Within DFT (r2SCAN), SrAcCu2Sb2 (space group P-3m1) is found to have a heat of formation of -0.85 eV/atom.
VNbCO (space group P3m1) was studied in DFT (PBEsol), where its heat of formation equals -1.20 eV/atom.
Within r2SCAN+D4, H2SiO (space group P-1) is found to have a heat of formation of -1.09 eV/atom.
RbCuZnS2 (space group I-4m2) was studied in r2SCAN+rVV10, where its heat of formation equals -0.92 eV/atom.
Within r2SCAN+U, Li2FeSbO6 (space group R3) is found to have a heat of formation of -1.65 eV/atom.
Within r2SCAN+rVV10, NaCu2InI6 (space group C2/m) is found to have a heat of formation of -0.58 eV/atom.
Within r2SCAN+rVV10, CsRbBr (space group P3m1) is found to have a heat of formation of -1.28 eV/atom.
Within SevenNet-l3i5 (machine-learned potential), Cu3LaAl2O6 (space group C2/m) is found to have a heat of formation of -2.04 eV/atom.
LiCuCl2 (space group P6_3/mmc) was studied in DFT (r2SCAN), where its heat of formation equals -1.27 eV/atom.
Mn5Cl8 (space group P-3m1) was studied in r2SCAN+U+rVV10, where its heat of formation equals -1.43 eV/atom.
Within DFT (r2SCAN), Ca3MgSi2O8 (space group P21/c) is found to have a heat of formation of -3.25 eV/atom. Experimentally, Ca3MgSi2O8 (P21/c) has a formation enthalpy of -4564.3 kJ/mol (298 K).
TiSn2S3Se3 (space group P3m1) was studied in PET-OMAD-S (machine-learned potential) (remark: doubtful: it includes the strain energy of another functional's geometry), where its heat of formation equals -0.63 eV/atom.
Ac2PtSi (space group Fm-3m) was studied in DFT (r2SCAN), where its heat of formation equals -0.77 eV/atom.
LiAg4SbO4 (space group P2/c) was studied in r2SCAN+rVV10, where its heat of formation equals -0.99 eV/atom.
Zr4Ta3C5H4 (space group P-3m1) was studied in DFT (PBE), where its heat of formation equals -0.72 eV/atom.
Within DFT (r2SCAN), ScAu2Be2 (space group I4/mmm) is found to have a heat of formation of -0.39 eV/atom.
Ga4N (space group P-43m) was studied in DFT (LDA), where its heat of formation equals 0.15 eV/atom.
GaCl (space group Fm-3m) was studied in vdW-DF3-opt2, where its heat of formation equals -0.85 eV/atom.
HfZrMo2W2 (space group Imm2) was studied in optB88-vdW (remark: doubtful: it includes the strain energy of another functional's geometry), where its heat of formation equals -0.15 eV/atom.
AgLuTe2 (space group P3m1) was studied in DFT (r2SCAN), where its heat of formation equals -0.98 eV/atom.
Within DFT (PBE), SrCu4As2 (space group R-3m) is found to have a heat of formation of -0.35 eV/atom.
Within DFT (r2SCAN), Mn3Ru (space group Cmcm) is found to have a heat of formation of -0.13 eV/atom.
Th2PaPt4 (space group P-1) was studied in DFT (r2SCAN), where its heat of formation equals -1.21 eV/atom.
La3B2N4 (space group Immm) was studied in r2SCANh, where its heat of formation equals -1.53 eV/atom.
CaRhAs (space group Pnma) was studied in DFT (r2SCAN), where its heat of formation equals -0.98 eV/atom.
Within DFT (r2SCAN), Na2HgF6 (space group P-1) is found to have a heat of formation of -1.87 eV/atom.
Ru2RhB4 (space group R-3m) was studied in DFT (r2SCAN), where its heat of formation equals -0.32 eV/atom.
Within r2SCAN+rVV10, VSbO5 (space group P2_1/m) is found to have a heat of formation of -1.89 eV/atom.
antiperovskite Sr3BiN was studied in DFT (PBE), where its heat of formation equals -0.87 eV/atom.
Within DFT (r2SCAN), CaAlSi (space group P21/c) is found to have a heat of formation of -0.39 eV/atom.
NaNCO (space group R3m) was studied in DFT (PBE), where its heat of formation equals -0.97 eV/atom. As measured, it has a formation enthalpy of -405 kJ/mol (298.15 K, critically evaluated thermochemical data).
LaPd (space group Pnma) was studied in DFT (r2SCAN), where its heat of formation equals -0.84 eV/atom. Experiment gives LaPd (Cmcm) a formation enthalpy of -150 kJ/mol (298 K, high temperature calorimetry).